Simulation summary

| Compound | Symmetry | System | Functional | Remark | Result | lab value |
|---|---|---|---|---|---|---|
| non-crystalline carbon-hydrogen (81 at.% C and 19 at.% H, mass density 2.482 g cm⁻³) | - | - | r2SCAN+rVV10 | a learned potential made the glass; this method failed its lab check; its conductivities tend to be low | Allen-Feldman thermal conductivity at 300 K 1.71 W/(m K); thermal diffusivity at 300 K 0.897 mm²/s | - |
| cubic platinum(111)/rhombohedral iridium trifluoride (0001) stack | - | - | r2SCAN+rVV10 | - | shortest distance across 2.44 Å; interface dipole -1.12 eV | - |
| Mg3Cu8In | R3m | - | r²SCAN | - | resistivity times mean free path along worst axis 11.3 ×10⁻¹⁶ Ω m² | - |
| Sr5CaGa4As8 | C2 | - | PBEsol | - | bulk modulus 48 GPa | - |
| LiIn(IO3)4 | P-1 | holes | r2SCAN + SOC | The holes are so heavy that they may hop rather than move in bands, which the calculation assumes | Seebeck coefficient at 900 K (doping 1e+18 per cm³) 801 μV/K; Seebeck coefficient at 900 K (doping 1e+19 per cm³) 602 μV/K; Seebeck coefficient at 900 K (doping 1e+20 per cm³) 404 μV/K; Seebeck coefficient at 900 K (doping 1e+21 per cm³) 210 μV/K | - |
| AgZnAsO4 | I-4 | -0.75% biaxial strain in the (001) plane | HISS | - | calculated band gap 3.68 eV | - |
| 1T-hafnium(IV) selenide | P-3m1 | - | PBE0 | - | calculated band gap 1.99 eV | band gap 1.24 eV (300 K, transmittance and thermoreflectance) |
| MnRh14Ir | P4/mmm | - | r²SCAN | - | states at the Fermi level per eV per atom of its element (Mn 3d) 0.42; states at the Fermi level per eV per atom of its element (Rh 4d) 1.07; states at the Fermi level per eV per atom of its element (Ir 5d) 0.88 | - |
| GaAsO4 | C2221 | electrons | HSE06 + SOC | - | highest power factor over relaxation time (300 K) 2.8 ×10¹⁰ W/(m K² s); highest power factor over relaxation time (600 K) 7.8 ×10¹⁰ W/(m K² s); highest power factor over relaxation time (900 K) 14 ×10¹⁰ W/(m K² s) | - |
| La2V2N5 | P1 | - | HSE06 | - | sizes of the largest moments within atomic spheres (V) 0.68 μB | - |
| MgTi2Pt3 | P4/mmm | - | r²SCAN | - | quadrupole coupling size (Ti) 1.39 MHz; highest NQR line (Ti) 0.297 MHz | - |
| Cr4Fe5 | I4/mmm | - | r²SCAN | - | density 7.85 g/cm³ | - |
| F-43m CuI(110) on I-42d CdSnAs2(110) | - | - | r2SCAN+rVV10 | - | work of separation 0.84 J/m²; shortest distance across 2.31 Å; interface dipole -0.01 eV | - |
| Pd7SnSe2 | I4/mmm | - | r²SCAN | - | interband ε2 (3 eV) 8.8; interband ε2 (5 eV) 5.4 | - |
| CaYbC2Br | P-1 | - | r²SCAN | - | reflectance (450 nm) 13 %; reflectance (550 nm) 19 %; reflectance (633 nm) 29 %; reflectance (650 nm) 30 % | - |
| Hf3Ag2In3 | Immm | - | r²SCAN | - | volume 20.2 Å³ per atom | - |